| crystal | space group | system | method | result | lab value |
|---|---|---|---|---|---|
| SiAs | P6₃/mmc | - | HSE06 | calculated band gap 0.84 eV | SiAs (C2/m): band gap 1.45 eV (powder, diffuse reflectance) |
| β-cristobalite SiO2 | I-42d | -1% biaxial strain in the (001) plane | PBEsol | electron effective mass 0.55 m_e | SiO2 (amorphous): electron mass 0.5 m_e (film, tunnelling effective mass, thermally grown thin oxide, Fowler-Nordheim tunnelling) |
| PtGeI₆ | R3 | - | HSE06 | calculated least direct gap 1.36 eV | - |
| Sc₃BSb | Pm-3m | - | r²SCAN | volume 19.8 Å³/atom | - |